DFT results

Formula & Space group & Case & Theory & Result & experiment \\
\hline
orthorhombic NbCoCu & Imma & +1.6% biaxial strain in the (001) plane & PBEsol & first-shell Cu bond distance (max.) 2.384 Å; out-of-plane strain normal to (001) -1.659 % & - \\
CuGa3P2S2 & P-4m2 & - & r2SCAN, of the electrons alone, at long wavelengths & birefringence δ 0.035; optical index n 2.910 & - \\
triclinic Hf₃Cl₁₀ & P1̄ & - & r2SCAN+rVV10 & density 4.13 g/cm^3; ΔE vs. competing phases 30 meV per atom; cohesive energy of the solid 4.63 eV per atom & - \\
orthorhombic LiEuO₂ & Pnma & - & r2SCAN & magnetization M 1.50 Bohr magnetons per atom & - \\
tetragonal HgIn₂SiTe₄ & I4̄2m & - & r2SCAN+rVV10 & density 6.58 g/cm^3; ΔE vs. competing phases 168 meV per atom; cohesive energy of the solid 2.77 eV per atom & - \\
fcc palladium & - & - & PBEsol & mean atomic volume 14.5 Å³/atom & volume = 14.71 Å³/atom (diffraction) \\
tetragonal CdPbS₂ & P4̄m2 & - & LDA & calculated band gap E_g 0.92 eV & - \\
hexagonal Li₂PdPt & P6̄m2 & - & r2SCAN & magnetization M 0.00 Bohr magnetons per atom & - \\
CrVO3 & R3c & start: r²SCAN & G0W0@r2SCAN & fundamental gap from single-shot GW on top of r²SCAN 1.49 eV; minimum spin-conserving direct band gap (r2SCAN+G0W0) 1.51 eV; exchange splitting of the conduction band minimum from G0W0 on top of r2SCAN 0.00 eV; valence band edge spin splitting (G0W0 on r2SCAN) 0.00 eV & - \\
hexagonal GdTa₂BeB₅ & P6₃/mmc & - & r2SCAN & formation energy from the elements -0.73 eV per atom & - \\
monoclinic ZrSnS₄ & P2/m & 2D sheet, 4 layers & PBE+D3(BJ) & cleaving energy 0.38 J/m2 & - \\
MgSnO3 & R3c & (11-20) surface, against: InP & band alignment (HSE06, as a correction to r2SCAN+rVV10) & HSE06 conduction band offset relative to InP -0.70 eV; HSE06 VBO for holes coming from InP 3.48 eV; lower of the HSE06 electron and hole injection barriers from InP -0.70 eV & - \\